DFT results

Within r²SCAN, a (110)-oriented surface of BaRu₄B₄ (space group P4₂/n) (another termination) is found to have a surface energy of 1.6 J/m².

Within r2SCAN+U+rVV10, alpha-Sr₂VO₄ is found to have a formation energy of -3.0 eV per atom.

Within r2SCAN+U, Ba₂CrOsO₆ (space group P6₃mc) is found to have a largest atomic moment of 2.27 μB, a magnetisation of 0.00 T and a lead of parallel spins over the best other order of -271 meV per magnetic atom.

InAlN₂ (space group R3̄m) was studied in PBE, where its volume equals 11 Å³ per atom.

GaAs, doped with 10^16.91 cm⁻³ Be, grown at 650 °C with anion share 0.1 was studied in HSE (33% exact exchange) defect energies in mass action, where its log10 of the holes per cm³ equals 16.89, its log10 of the solubility per cm³ equals 18.54 and its supersaturation equals -0.597 eV.

Within HSE06, ilmenite-type zinc metagermanate (space group R3̄) is found to have a magnetic moment of 0.0 μB per atom.

In the lab, unstrained SiO2 (P42/mnm) shows an optical gap of 8.75 eV (single crystal, 290 K, optical absorption threshold). Within HSE06@PBE, beta-cristobalite silicon(IV) oxide (space group I4̄2d) ((001) plane strained biaxially by +3%) is found to have a calculated smallest direct gap of 7.529 eV.

Within PW91, V₂CN (space group P3m1) (in the unit cell of Nb₂CN) is found to have a density of states within about 0.2 eV of the Fermi level of 1.084 states/eV per atom, a mean Fermi velocity of 1.839 10⁵ m/s, a spin polarisation near the Fermi level of 24.65 % and a largest spin moment on one atom of 1.320 μB.

Within r2SCAN+rVV10, RbPaS₃ (space group I4/mcm) is found to have a calculated least direct gap of 1.54 eV.

A neutral vacant Bi site (site 2 of 2) in Bi₂Sb₂SeTe₅ (space group Cm) (supercell size: 30 atoms) was studied in r2SCAN+D3(BJ), where its mean outward shift of the defect site's first shell of neighbours equals -0.040 Å and its largest shift of a host atom equals 0.361 Å.

Within anisotropic Eliashberg theory in PBEsol, CaZrTcH₆ (space group F4̄3m) is found to have a superconducting temperature by anisotropic Eliashberg theory of 13.4 K.

Within r²SCAN, PrBiO3 (space group Pnma) is found to have an electronic permittivity of 4.91, a lowest optical vibration at Γ of 52 cm⁻¹, a highest vibration at Γ, with the longitudinal shift of 609 cm⁻¹ and a mean frequency of the polar vibrations of 100 cm⁻¹.

CaHgSi (space group P6₃/mmc) was studied in r2SCAN+rVV10, where its shear modulus equals 39 GPa and its Young's modulus equals 96 GPa.

LiMgPt₂ (space group Fm3̄m) was studied in r²SCAN, where its phonon-limited resistivity at 300 K along the best direction in r2SCAN equals 3.37 μΩ cm, its ratio of the highest to the lowest resistivity by direction in r2SCAN equals 1, its phonon-limited resistivity at 77 K by Ziman's formula in r2SCAN equals 0.68 μΩ cm, its rise of the phonon-limited resistivity with temperature at 300 K in r2SCAN equals 0.36 % per K, its Drude lifetime of the electrons at 300 K in r2SCAN equals 26.8 fs and its plasma energy in r2SCAN equals 7.36 eV.

Within PBEsol, rubidium hyperoxide (RbO₂) (space group I4/mmm) (remark: doubtful) is found to have a phonon-limited resistivity at 300 K of 73 μΩ cm.

BV2 (space group P-3m1) was studied in PET-OMAD-S (machine-learned potential), where its bulk modulus equals 191 GPa.

Within r2SCAN+rVV10, YCrS₃ (space group Pnma) is found to have a lead of parallel spins with both orders on one structure of -0.6 meV per magnetic atom, a change of the lead of parallel spins for each 1% more volume of 1.01 meV per magnetic atom, an excess volume of parallel spins over the opposed order of 0.19 % and a size of the moments with parallel spins over that in the opposed order of 1.02.

TiTaIr₂ (space group P4/mmm) was studied in PET-OMat-S (machine-learned potential), where its elastic constant C44 equals 100.2 GPa, its Poisson's ratio (Hill average) equals 0.328, its longitudinal speed of sound in a polycrystal equals 4.731 km/s, its transverse speed of sound in a polycrystal equals 2.392 km/s and its elastic Debye temperature equals 319.8 K.

Within Stillinger-Weber (force field), Zn₂SSe (space group P4̄m2) ((001) plane strained biaxially by -1%) is found to have an energy relative to the unstrained cell of 1.372 meV/atom and a mean in-plane stress, positive in tension of -1.030 GPa.

Rb₂CaH₄ (space group I4/mmm) was studied in r²SCAN, where its density equals 2.40 g/cm³, its energy above competing phases equals 4 meV/atom and its cohesive energy equals 2.28 eV/atom.

K₄SeS (space group P4/mmm) (gap: G0W0, wavelength: 589, thickness: 500) was studied in r2SCAN with independent particles and G0W0's gap, where its spread of the onset of absorption between polarisations equals 0.00 eV, its absorption coefficient at 589 nm equals 0.00 per μm, its electronic permittivity by independent particles equals 2.87 and its Abbe number equals 21.5.

CsPbAs (space group Imm2) was studied in r2SCAN+rVV10, where its formation energy equals -0.4 eV per atom.

double perovskite Ba₂CaTeO₆ was studied in r²SCAN, where its formation energy equals -2.6 eV per atom.

Li₂RhH₂ (space group I4/mmm) was studied in r²SCAN, where its formation energy equals -0.4 eV per atom.